With r2SCAN, we obtain for the (131) LaNiGa₂ surface (Cmmm) an Ead of H using r²SCAN of -0.67 eV, a ΔE_ads(CO) at the r²SCAN level of -1.924 eV and a difference in adsorption energy (H minus CO) at the r2SCAN level of 1.26 eV.
With HSE06, we obtain for HfWN₃ (Pnma) a calculated VBM–CBM gap of 0.00 eV.
Calculations on C_As in AgAl₃As₂Se₂ (P-4m2) (growth conditions most conducive to defect formation) with r2SCAN with HSE06 band edges yield a formation energy in the 0 charge state with the Fermi level at the valence band maximum of 2.42 eV and a formation energy in the -1 charge state with the Fermi level at the valence band maximum of 2.56 eV.
Calculations on amorphous Te₀.₈Ag₀.₁₁Sb₀.₀₉ with r2SCAN with HSE06's shift (remark: a learned potential made the glass) yield a refractive index at 1550 nm of 5.285.
With r2SCAN + spin-orbit coupling, we obtain for electrons in the conduction band of CaTeO₄ (Pbcn) a S at carrier concentration 1e+18 cm⁻³ and T = 300 K of -420 μV/K, a S at carrier concentration 1e+19 cm⁻³ and T = 300 K of -229 μV/K and a S at carrier concentration 1e+20 cm⁻³ and T = 300 K of -79 μV/K.
Calculations on MnPd₈Bi₂ (Immm) with r2SCAN yield a density of states at the Fermi level of 0.33 per eV per atom.
Calculations on Y₈P₆N (Fm-3m) with r2SCAN yield a largest site-resolved magnetic moment of 0.04 Bohr magnetons, a saturation magnetization of 0.04 T and a magnitude of the spin polarization at the Fermi level of 20 %.
With HSE06, we obtain for the (010) Ba₃In₂As₄ surface (C2/m) (slab thickness = 8.8 Å) a calculated lowest direct bandgap of 1.015 eV.
Calculations on Ca₈Sn₂Te₉ (P-3m1) with HSE06 yield a calculated VBM–CBM gap of 0.54 eV.
With r2SCAN, we obtain for PdPt₇Bi₂Sb₂ (I4/mmm) a real relative permittivity (n² − k²) at 633 nm of -12 and an imaginary part of the dielectric function at 633 nm of 19.
Calculations on K₂Pt(IO₃)₆ (R-3) with r2SCAN yield a Vzz at the K nucleus of 1.59 ×10²¹ V/m², a potassium electric field gradient (EFG) asymmetry parameter of 0.00, a K quadrupolar coupling constant CQ (absolute value) of 2.32 MHz, a frequency of the uppermost K NQR line of 1.16 MHz, a Vzz at the I nucleus of -55.5 ×10²¹ V/m² and an iodine electric field gradient (EFG) asymmetry parameter of 0.33.
Calculations on TlMnTeO₆ (P312) with r2SCAN yield an electron occupation of the 5s subshell per tellurium atom of 0.7, a mean energy of the filled tellurium 5s states measured from the Fermi level of -11.11 eV, an electron occupation of the 5p subshell per tellurium atom of 1.2, a mean energy of the filled tellurium 5p states measured from the Fermi level of -7.05 eV, an electron occupation of the 2p subshell per oxygen atom of 4.9 and a mean energy of the filled oxygen 2p states measured from the Fermi level of -4.40 eV.
Calculations on Cu₂HgIn₂S₅ (Cm) with r2SCAN yield an electron occupation of the 5p subshell per indium atom of 1.5, an electron occupation of the 3p subshell per sulfur atom of 4.8 and a mean energy of the filled sulfur 3p states measured from the Fermi level of -4.08 eV.
Calculations on GaN/Al0.5625Ga0.4375N on Al0.5625Ga0.4375N(10−10) with HSE06 + spin-orbit coupling yield a conduction-band offset (second layer minus the first layer) of 0.591 eV, a calculated energy gap of the first layer of 3.39 eV and a calculated energy gap of the second layer of 4.48 eV.
Calculations on NiSi₂ (Fm-3m) (under biaxial strain of +1.5% in the (001) plane, other dimensions fixed) with SevenNet-l3i5 (machine-learned potential) yield a frequency of the lowest Γ-point optical mode (negative values denote imaginary frequencies) of 234.1 cm^-1.
Calculations on Bi2ZnCrO6 (Cm) with r2SCAN+U yield a Vzz at the Bi nucleus of -23.8 ×10²¹ V/m², a bismuth electric field gradient (EFG) asymmetry parameter of 0.55, a Bi quadrupolar coupling constant CQ (absolute value) of 242 MHz, a frequency of the uppermost Bi NQR line of 39.4 MHz, a Vzz at the Zn nucleus of 3.42 ×10²¹ V/m² and a zinc electric field gradient (EFG) asymmetry parameter of 0.72.
Calculations on the Sn_C-Sn_C complex in C (Fd-3m) with HSE06 (remark: Sn_C–Sn_C(-2) may not be converged; shallow levels aren't counted) yield a most negative stable charge state of -2 e.
Calculations on the Sc_Zr-Y_Zr complex in monoclinic ZrO₂ (P2₁/c) with PBE0 (remark: the host may rearrange around Sc_Zr–Y_Zr(0)) yield a (0/−2) charge transition level above the VBM of 1.67 eV.
In the lab, C7H4NiO2S7 (C2/c) at ambient pressure shows a volume of 15.38 Å³/atom (diffraction). Calculations on C₇H₄NiO₂S₇ (C2/c) (at 2 gigapascals) with MACE-MPA-0+D3(BJ) (machine-learned potential) yield a mean atomic volume of 14.4 Å³/atom.
With r2SCAN+rVV10, we obtain for iron(110) covered by yttrium oxyfluoride (01-12) (remark: an idealized interface; this method failed its lab check) a relaxed-ion inverse interface capacitance of -1.7 m²/F and a ΔEOT in the static (relaxed-ion) limit of -0.6 Å.
Calculations on In₂GaAl₂P₅ (I-4m2) with GFN1-xTB (tight binding) (remark: without LO-TO splitting) yield a highest optical phonon frequency at Γ of 386 cm^-1.
Calculations on electrons in W2NiB2 (Immm) with HSE06 + spin-orbit coupling yield a S at carrier concentration 1e+18 cm⁻³ and T = 900 K of 9 μV/K, a S at carrier concentration 1e+19 cm⁻³ and T = 900 K of 9 μV/K, a S at carrier concentration 1e+20 cm⁻³ and T = 900 K of 1 μV/K and a S at carrier concentration 1e+21 cm⁻³ and T = 900 K of -53 μV/K.
With r2SCAN with HSE06 band edges, we obtain for Li on Mg's site in MgB2C2 (Cmce) (site 8f at 0 0.22 0.49, in the growth that favours it most) a formation energy in the 0 charge state with the Fermi level at the valence band maximum of 1.40 eV and a formation energy in the -1 charge state with the Fermi level at the valence band maximum of 1.46 eV.
With r2SCAN+U+rVV10, we obtain for Bi₂CoSnO₆ (R3) an enthalpy of formation of -1.51 eV atom⁻¹.